DFT results

With the study of adsorption in HSE06 (starting from r²SCAN+rVV10's structures), we obtain for the (100) surface of ordered Ga₀.₂Al₀.₈Sb [Imm2] an adsorption energy of O by HSE06 of 0.10 eV, an adsorption energy of S by HSE06 of -0.28 eV and an adsorption energy of O less that of S by HSE06 of 0.38 eV. With GGA-PBEsol, we obtain for BiNbO4 [C2/c] a lowest optical phonon at the zone centre (negative if imaginary) of 76.17 cm⁻¹, a mean electronic relative permittivity of 6.906 and a long-wavelength refractive index (mean over directions) of 2.628. With HSE, we obtain for n-type conduction in La₄Ga₂O₉ cuspidine a highest power factor over relaxation time (300 K) of 2.8 ×10¹⁰ W/(m K² s), a highest power factor over relaxation time (600 K) of 8.3 ×10¹⁰ W/(m K² s) and a highest power factor over relaxation time (900 K) of 13 ×10¹⁰ W/(m K² s). Calculations on Sr₂NbWN₅ [Cmc2₁] with r²SCAN yield a static dielectric constant of 23.2. With r²SCAN + SOC, we obtain for holes in K2Pt [Fm-3m] (remark: The undoped crystal's own electrons and holes change the coefficient by 10 μV/K or more up to 10¹⁸ per cm³ at 600 K and up to 10²⁰ at 900 K, and the second set's often at heavier doping and lower temperature too. Those values, of which some even have their sign reversed, hang on the gap, and on giving electrons and holes the same relaxation time. HSE06 gives these bands a gap of 1.79 eV; The holes are so heavy that they may hop rather than move in bands, which the calculation assumes) a Seebeck coefficient at 600 K (doping 1e+18 per cm³) of 857 μV/K, a Seebeck coefficient at 600 K (doping 1e+19 per cm³) of 699 μV/K, a Seebeck coefficient at 600 K (doping 1e+20 per cm³) of 501 μV/K and a Seebeck coefficient at 600 K (doping 1e+21 per cm³) of 302 μV/K. With PBEsol-1/2, we obtain for A-type praseodymium sesquioxide (with r2SCAN cell and atomic positions) (remark: 4f levels left out) a calculated least direct gap of 6.33 eV. With r²SCAN, we obtain for Y₃RuIr₂In₂Sn [Amm2] a bulk modulus of 118 GPa. With PBEsol+DMFT, we obtain for CaMnAl₆ [P4/mmm] a largest lasting moment of a d shell in the paramagnet of 2.318 μB and a largest instantaneous moment of a d shell of 2.713 μB. Calculations on R3m NiS(02-21) on F-43m CdS(110) with r²SCAN+rVV10 with HSE06 band edges (remark: this method failed a lab check: a barrier's change between two metals on one substrate) yield an electron barrier of 0.498 eV and a hole barrier of 1.61 eV. With r²SCAN+rVV10, we obtain for C6H8ClN3O2 [P21/c] an electron density of states mass of 15 m_e, an effective density of conduction states at 300 K of 1.4e+21 per cm³, a distance to the next conduction band of 0.00 eV, a hole mass of 6.0 m_e, a hole density of states mass of 5.8 m_e and an effective density of valence states at 300 K of 3.5e+20 per cm³. With r²SCAN, we obtain for MgZnGeO₄ [P4₁22] a distance to the next valence band of 0.02 eV. With r²SCAN+rVV10, we obtain for BiSbS₃ [Pnma] an electron mass within layers of 0.40 m_e, an electron density of states mass of 0.34 m_e, an effective density of conduction states at 300 K of 4.9e+18 per cm³, a distance to the next conduction band of 0.40 eV, a hole mass of 1.7 m_e and a hole mass within layers of 1.7 m_e. Calculations on LaMg₄Ir₂ [P4₂/mnm] with r²SCAN yield a reflectance (450 nm) of 55 %, a reflectance (550 nm) of 57 %, a reflectance (633 nm) of 59 % and a reflectance (650 nm) of 60 %. With r²SCAN+U, we obtain for vanadium dioxide [P2₁/c] an electron density of states mass of 4.1 m_e, an effective density of conduction states at 300 K of 2.1e+20 per cm³, a distance to the next conduction band of its spin of 0.05 eV, a distance to the conduction bottom of the other spin of 1.05 eV, a hole mass of 2.5 m_e and a hole density of states mass of 1.4 m_e. Calculations on Tm2ZnS4 [Pnma] (at 600 K) with r²SCAN yield a lattice thermal conductivity of 2.1 W/(m K), an isotopically pure lattice thermal conductivity of 2.2 W/(m K), a lattice thermal conductivity in 100 nm grains of 1.4 W/(m K), a lattice thermal diffusivity of 1.2 mm²/s, an isochoric heat capacity of 1.76 MJ/(m³ K) and a heat capacity weighted anharmonic linewidth percent of frequency of 4.4. With r²SCAN, we obtain for Ca₄ZnO₅ [I4] (remark: signs depend on the cell's orientation) a piezoelectric strain coefficient (d14) of 0.6 pC/N, a piezoelectric strain coefficient (d15) of -1.7 pC/N, a piezoelectric strain coefficient (d31) of 1.5 pC/N and a piezoelectric strain coefficient (d33) of -7.7 pC/N. With r²SCAN, we obtain for BaCuAuGe₂ [I4̄m2] a resistivity times mean free path along worst axis of 16.0 ×10⁻¹⁶ Ω m². Calculations on n-type conduction in YIr₄B₄ [P4₂/n] with HSE06 + SOC yield a Seebeck coefficient at 600 K (doping 1e+18 per cm³) of 12 μV/K, a Seebeck coefficient at 600 K (doping 1e+19 per cm³) of 12 μV/K, a Seebeck coefficient at 600 K (doping 1e+20 per cm³) of 12 μV/K and a Seebeck coefficient at 600 K (doping 1e+21 per cm³) of 12 μV/K. Calculations on Rb₅UF₉ [Cmc2₁] with r²SCAN+U yield a sizes of spin moments (with spin-orbit coupling, U) of 1.60 μB and a net spin moment (with spin-orbit coupling) of 1.90 μB per formula unit. Calculations on the (110) surface of ordered MgGe₀.₅Si₀.₅N₂ [Pmn2₁] (d_slab = 8.4 Å) with r²SCAN+D3(BJ)-ATM yield a surface energy of 1.89 J/m². Calculations on Y₃AlSe₆ [Cmc2₁] with r²SCAN+rVV10 and r²SCAN (remark: signs depend on the cell's orientation) yield a piezoelectric stress coefficient (e15) of 0.05 C/m², a piezoelectric stress coefficient (e24) of 0.00 C/m², a piezoelectric stress coefficient (e31) of -0.07 C/m², a piezoelectric stress coefficient (e32) of -0.14 C/m² and a piezoelectric stress coefficient (e33) of 0.06 C/m². Calculations on YSc₁₂Zr₅ [C2/m] with r²SCAN yield a states at the Fermi level of 1.07 per eV per atom. Calculations on ZnInGaTe₃S [P1] with r²SCAN and r²SCAN+rVV10 yield a largest Pockels coefficient of 6.52 pm/V, a largest n3r of 158 pm/V and a largest n3r over the permittivity along the field of 13.8 pm/V. Calculations on HfCu2Al5 [I4/mmm] with r²SCAN yield a field gradient Vzz (Hf) of -1.35 ×10²¹ V/m², a field gradient's asymmetry (Hf) of 0.00, a quadrupole coupling size (Hf) of 110 MHz, a highest NQR line (Hf) of 23.6 MHz, a field gradient Vzz (Cu) of 0.95 ×10²¹ V/m² and a field gradient's asymmetry (Cu) of 0.00. With r²SCAN+rVV10, we obtain for F-43m GaSb(110) on P-4m2 CdZnTe2(112) [zincblende (110)] (remark: not checked against measurements) a valence offset (film less substrate) of 0.60 eV and a conduction offset (film less substrate) of -0.23 eV. Calculations on Ca₂Pt₃CuSb₄ [P4̄m2] with r²SCAN yield a field gradient Vzz (Ca) of 0.64 ×10²¹ V/m², a field gradient's asymmetry (Ca) of 0.66, a quadrupole coupling size (Ca) of 0.632 MHz, a highest NQR line (Ca) of 0.129 MHz, a field gradient Vzz (Cu) of -0.93 ×10²¹ V/m² and a field gradient's asymmetry (Cu) of 0.00. Calculations on Sc₂Ni₃Rh₃ [Pmmm] with r²SCAN yield an elastic constant (C11) of 239 GPa, an elastic constant (C12) of 133 GPa, an elastic constant (C13) of 160 GPa, an elastic constant (C22) of 228 GPa, an elastic constant (C23) of 146 GPa and an elastic constant (C33) of 226 GPa. Calculations on lithium potassium molybdate [Cc] with r²SCAN yield a mean Bader basin volume (K) of 20.5 Å³, a mean Bader basin volume (Li) of 3.0 Å³, a mean Bader basin volume (Mo) of 11.4 Å³ and a mean Bader basin volume (O) of 19.5 Å³. Calculations on ordered Ta₀.₅Nb₀.₅Pt [C2/m] (biaxial ε∥ = +2.4%, (001) plane) with HSE yield a volume of 16.6 Å³ per atom. Calculations on ordered CuGa₀.₅Al₀.₅O₂ [P3̄m1] with r²SCAN yield a calculated band gap of 1.72 eV. As measured, CuGa0.5Al0.5O2 (alloy, R-3m) has a band gap of 2.84 eV (optical absorption). With GGA-PBEsol, we obtain for TaNi2Si2 [I4/mmm] a volume of 12.6 Å³ per atom. Calculations on CaU(PO₄)₂ [Pnma] with r²SCAN+U yield an electrons per atom (filled shells, U 6d) of 1.4, a band centre from the valence band top (filled shells, U 6d) of -5.23 eV, an electrons per atom (filled shells, U 5f) of 2.6, a band centre from the valence band top (filled shells, U 5f) of -0.84 eV, an electrons per atom (filled shells, P 3p) of 1.0 and a band centre from the valence band top (filled shells, P 3p) of -6.45 eV.